First-principles data

## monoclinic TiAl₄O₈ [C2/m, monoclinic], Cl_O, site 4i at 0.44 0 0.08
r2SCAN with HSE06 band edges results
remark: further charges may be stable
(+1/0) level relative to the valence band maximum: 3.01 eV
donor ionization energy (+1/0): 1.17 eV

## Sc4ZrZn [P4/mmm]
LDA (VWN) results
density of states within about 0.4 eV of the Fermi energy: 1.369 states/eV per atom

## Sm2Te4O11 [C2/c]
r2SCAN shifted to the HSE06 gap results
refractive index in the long-wavelength limit: 2.07
optical dielectric constant: 4.28
n at 589 nm: 2.12
long-wavelength Δn: 0.226
optical birefringence at 589 nm: 0.252
V-number: 27

## rhombohedral PaHICl [R3m, rhombohedral]
r2SCAN+rVV10 results
σ_abs/V for a small spherical nanoparticle in water at λ = 400–700 nm: 3.5 μm²/μm³
σ_abs/V for a small spherical nanoparticle in water at λ = 700–1350 nm: 13 μm²/μm³

## monoclinic Gd₂BaSi₂S₈ [Cc, monoclinic]
DFT-r2SCAN results
mean Bader basin volume V_Bader of Ba: 27.0 Å^3
mean Bader basin volume V_Bader of Gd: 17.4 Å^3
mean Bader basin volume V_Bader of Si: 5.4 Å^3
mean Bader basin volume V_Bader of S: 30.3 Å^3

## orthorhombic KLiWO₄·H₂O [Pbca, orthorhombic]
DFT-r2SCAN results
mean atomic volume: 13.1 Å³ per atom
experiment: volume 13.34 Å³/atom (293 K, diffraction)

## triclinic Cu₂Cd₃As₄O₁₆ [P1, triclinic]
AMSET without the carriers' screening of phonons (r2SCAN's bands fitted to HSE06's, with spin-orbit coupling) results
relative contribution of polar optical phonons to electron scattering in the pure crystal at 900 K: 89 %
AMSET n-type PF_best/PF_worst at 900 K and the optimal doping for the best axis: 80.4
peak n-type thermoelectric power factor S²σ at 900 K along the most favorable axis, from AMSET: 0.6 μW/(cm K²)
n-type electrical conductivity from AMSET at a carrier density of 10¹⁹ cm⁻³ and T = 900 K: 0.00 S/cm
AMSET-calculated mobility at 900 K for an electron concentration of 10¹⁹ cm⁻³: 0.0 cm² V⁻¹ s⁻¹

## trigonal Y₃SBr₇ [P3m1, trigonal]
DFT-HSE06 results
calculated band gap of the monolayer: 4.64 eV

## Ba2CaCuMn2F14 [C2/c], at 300 K
r2SCAN+U results
a-axis phonon thermal conductivity κph: 1.1 W/(m K)
b-axis lattice thermal conductivity: 1.3 W/(m K)
κph ∥ c: 1.2 W/(m K)

## rock-salt RbI [Fm-3m]
DFT-PBEsol results
formation enthalpy: -1.48 eV per atom
experiment: formation enthalpy -334 kJ/mol, or -1.73 eV/atom (cubic, 298 K)

## triclinic Cu₂SrKCl₆ [P1̄, triclinic]
r2SCAN+rVV10 results
net spin moment: 0.10 μB per atom

## cubic NbN(100)/tetragonal Zr₃GeO₈(001) interface
r2SCAN+rVV10 results
minimum interfacial distance: 1.93 Å
interfacial dipole energy: -1.70 eV

## rhombohedral ZrBa₄O₆ [R3̄c, rhombohedral], electrons as charge carriers
HSE06 + spin-orbit coupling results
remark: The electrons are so heavy that they may hop rather than move in bands, which the calculation assumes
maximum power factor divided by relaxation time at 300 K: 13 ×10¹⁰ W/(m K² s)
maximum power factor divided by relaxation time at 600 K: 18 ×10¹⁰ W/(m K² s)
maximum power factor divided by relaxation time at 900 K: 21 ×10¹⁰ W/(m K² s)

## Ba2MnV2O8(OH) [P21/m]
r2SCAN+U results
remark: the magnetic order is undecided
net spin moment: 0.27 μB per atom

## triclinic Cr₅P₄O₁₆ [P1̄, triclinic]
Boltzmann equation in r2SCAN+U results
wave-like tunneling fraction of the lattice thermal conductivity at 300 K from the Boltzmann transport equation with r2SCAN+U: 12.42 %
mode-averaged phonon linewidth normalized by frequency at 300 K in r2SCAN with a Hubbard U correction: 2.0 %

## tetragonal Al₃MnTi₄ [P4/mmm, tetragonal]
DFT-r2SCAN results
formation enthalpy: -0.36 eV per atom